{"formula": "Cd2GeTe4", "sg": "No. 82", "xc": "HSE06+D3", "calculated band gap [eV]": 1.34}
{"formula": "MgAl2S4", "sg": "Fd-3m", "xc": "HSE06 hybrid DFT", "calculated band gap [eV]": 3.50, "experiment": "MgAl2S4 (Pnma): optical gap 4.33 eV (at 13 K, by optical absorption, on a single crystal)"}
{"formula": "Ta8Nb3", "sg": "No. 12", "case": "(110)-oriented surface, 8.9 Å film", "xc": "HSE06 hybrid DFT", "calculated band gap [eV]": 0.00}
{"formula": "Y6AgSe4", "sg": "No. 63", "xc": "HSE06 hybrid DFT", "calculated band gap [eV]": 0.00}
{"formula": "(ScxAl1−x)2Te3 (x = 0.9375)", "sg": "No. 70", "case": "substitutionally disordered alloy", "xc": "HSE06 hybrid DFT", "calculated band gap [eV]": 0.68}
{"formula": "Zn2Cd2SSe2Te", "sg": "No. 1", "xc": "TPSSh", "calculated band gap [eV]": 1.71}
{"formula": "WCo3Al2", "sg": "No. 123", "case": "+1.5% biaxial strain in the (001) plane", "xc": "HSE06 hybrid DFT", "calculated band gap [eV]": 0.00}
{"formula": "MnNi5", "case": "slab cut parallel to the (10-10) plane, about 7 Å thick ({11-20} on the underlying hexagonal axes)", "xc": "HISS", "calculated band gap [eV]": 0.00}
{"formula": "Hf2TaNbC4", "sg": "No. 10", "xc": "OFR2", "calculated band gap [eV]": 0.00}
{"formula": "BaSrPd2Zn2", "sg": "No. 164", "xc": "r2SCAN meta-GGA", "calculated band gap [eV]": 0.00}
{"formula": "SrLuCuSeS2", "sg": "No. 63", "xc": "r2SCAN meta-GGA", "calculated band gap [eV]": 1.49}
{"formula": "DyPaMoO6", "sg": "P42nm", "xc": "HSE06 hybrid DFT", "remark": "4f levels left out", "calculated band gap [eV]": 1.78}
{"formula": "MnCo2", "sg": "No. 227", "xc": "HSE06 hybrid DFT", "calculated band gap [eV]": 0.00}
{"formula": "RbAgAl2Cl8", "sg": "No. 147", "xc": "HSE06 hybrid DFT", "calculated band gap [eV]": 5.34}
{"formula": "Hf6MnInBi", "sg": "No. 174", "xc": "DFT-LDA", "calculated band gap [eV]": 0.00}
{"formula": "SrZrNi2As2", "sg": "No. 194", "xc": "r2SCAN meta-GGA", "calculated band gap [eV]": 0.00}
{"formula": "InSi23", "sg": "No. 223", "xc": "HSE06 hybrid DFT", "calculated band gap [eV]": 0.00}
{"formula": "Ag2HgSiTe3Se", "sg": "No. 8", "xc": "HSE06 hybrid DFT", "calculated band gap [eV]": 0.93}
{"formula": "LuHI", "sg": "No. 166", "xc": "r²SCAN+rVV10", "calculated band gap [eV]": 0.00}
{"formula": "Mg2GeSiN4", "sg": "No. 31", "xc": "HSE06 hybrid DFT", "calculated band gap [eV]": 3.97}
{"formula": "RhTe2", "sg": "R-3m", "xc": "r2SCAN meta-GGA", "calculated band gap [eV]": 0.00, "experiment": "RhTe2 (pyrite type, Pa-3): band gap 0 eV (a metal, no gap)"}
{"formula": "Ni2Si0.875Ge0.125O4", "sg": "No. 227", "case": "substitutionally disordered alloy", "xc": "HSE06 hybrid DFT", "calculated band gap [eV]": 4.91}
{"formula": "Ba4Se3S", "sg": "No. 47", "xc": "HSE06 hybrid DFT", "calculated band gap [eV]": 2.85}
{"formula": "Sr2AlNbO6", "sg": "Fm-3m", "xc": "BEEF-vdW", "calculated band gap [eV]": 3.03}